{"compound": "U2AgNa3Se6", "space_group": "C2/m", "method": "r2SCAN+rVV10", "volume [Å³/atom]": 25}
{"compound": "Ir4WV3", "space_group": "Cmmm", "method": "r2SCAN", "volume [Å³/atom]": 14}
{"compound": "GaAl2N3", "space_group": "I4/mmm", "method": "r2SCAN", "volume [Å³/atom]": 9}
{"compound": "ZnSn2HgTe4", "space_group": "C2/m", "method": "r2SCAN", "volume [Å³/atom]": 29}
{"compound": "ZnAuSrSi2", "space_group": "I-4m2", "method": "PBEsol", "volume [Å³/atom]": 19}
{"compound": "C4H8Cl3NO", "space_group": "Cc", "method": "r2SCAN+rVV10", "volume [Å³/atom]": 12, "experiment": "volume 12.95 Å³/atom (185 K, diffraction)"}
{"compound": "PtCu2Ho2Ba3O10", "space_group": "C2/m", "method": "r2SCAN+U", "volume [Å³/atom]": 14}
{"compound": "Hf3TaCN3", "space_group": "Pmm2", "method": "r2SCAN", "volume [Å³/atom]": 12}
{"compound": "Pb2UTeO8", "space_group": "P21/c", "method": "r2SCAN", "volume [Å³/atom]": 15, "experiment": "volume 14.77 Å³/atom (296 K, diffraction)"}
{"compound": "Y6GeSb2Se3", "space_group": "C2/m", "method": "r2SCAN+rVV10", "volume [Å³/atom]": 26}
{"compound": "CaCuNiTe3", "space_group": "P1", "method": "r2SCAN", "volume [Å³/atom]": 24}
{"compound": "Hg3SbI3", "space_group": "Pm", "method": "PBEsol+D3(BJ)", "volume [Å³/atom]": 34}